r2SCAN and r2SCAN+rVV10 run on CdSbP [C2] finished: static dielectric constant = 21.4
r2SCAN+U+rVV10 run on triclinic C4H20MnN4O18V6 [P-1], (010) face, O termination above H and OH2 finished: displacement of surface oxygen atoms away from the middle of the slab = 0.07 angstrom
r2SCAN run on Ir2CoPt [P4mm], Al substituting for Co, 1 in 8 finished: D(E) averaged from about 0.4 eV below to about 0.4 eV above E_F = 0.947 states/eV per atom, spin polarisation in the vicinity of the Fermi level = -11.17 %, net magnetic moment of the simulation cell (spin only) = 12.31 Bohr magnetons, highest spin moment of any atom = 2.018 Bohr magnetons
an optimally tuned hybrid with spin-orbit coupling run on orthorhombic Cs2HgSe2 [Pbam], on the r2SCAN+rVV10 structure finished: calculated band gap = 3.73 eV [experiment: band gap 2.9 eV (powder, diffuse reflectance)]